DFT results

Formula	Space group	System	experimental value	Method	Remark	Result
Rb₂Cd₂PoO₆	C2/m, monoclinic	-	-	r²SCAN	-	nearest-neighbour Po–O distance 2.07 Å; nearest-neighbour Cd–O distance 2.32 Å; nearest-neighbour Rb–O distance 2.85 Å
orthorhombic PtSi	Pnma, orthorhombic	(210) surface plane	-	r²SCAN	-	surface energy γ 1.3 J m-2
orthorhombic Ba₂In₂O₅	-	-	optical gap 2.94 eV (at an unstated temperature, by diffuse reflectance spectroscopy, on a polycrystal)	r2SCAN+rVV10	-	calculated bandgap energy 1.3 eV
BaGeN₂	Cmce, orthorhombic	at 600 K	-	r²SCAN	-	a-axis κ_ph within one 100 nm crystallite 2.2 W m⁻¹ K⁻¹; b-axis lattice thermal conductivity of a single 100 nm grain 0.90 W m⁻¹ K⁻¹; κ_L ∥ c (within one 100 nm grain) 1.9 W m⁻¹ K⁻¹
amorphous Si₀.₆Ba₀.₄O₁.₆ on GaN	-	-	-	r2SCAN with hybrid band edges	a learned potential made the glass; this method failed a lab check: barrier for electrons	conduction band offset (barrier for electrons) 2.474 eV
Ge(001)/NiGe(212) heterointerface with P atoms occupying Ge sites	-	1.55×10¹⁴ per cm²	-	r²SCAN	the contact is strongly strained; an idealized interface; this method failed its lab check	energy for Ge-site substitution in the NiGe interior with respect to the main interfacial site 0.23 eV
Sc₃TaRh₄	P4/mmm, tetragonal	-	-	r²SCAN	-	CIE L* 72; a* value 6; CIELAB b* 11; C* (CIELAB color) 13
SrMgNiF₆	P3̄1c, trigonal	-	-	r2SCAN+U	-	mean force-constant self-term for Sr 123 N/m; mean force-constant self-term for Mg 205 N/m; mean force-constant self-term for Ni 250 N/m; mean force-constant self-term for F 110 N/m